Q: What does r²SCAN give for Ag8ZnGa6 in R-3?
A: The imaginary part of the dielectric constant due to interband transitions at 3 eV is 10 and the imaginary part of the dielectric constant due to interband transitions at 5 eV is 3.8.

Q: What does HSE give for Cu8GeSe6 in Pmn21?
A: The formation energy from the elements is -0.26 eV per atom.
Measurements on Cu8GeSe6 (P63cm) find a formation enthalpy of -321.4 kJ/mol (EMF with Cu4RbCl3I2 solid electrolyte).

Q: What does DFT-LDA give for PbGe3 in I-42d?
A: The mean atomic volume is 25.3 Å³ per atom.

Task: estimate the HSE06+D3 result for ScAgTe2 in P-3m1.
Answer: length of lattice vector a 4.175 Å, c-axis lattice parameter 6.882 Å, crystal density 6.522 g/cm³, mean nearest-neighbour (NN) spacing 2.944 Å and shortest Ag nearest-neighbor distance 2.997 Å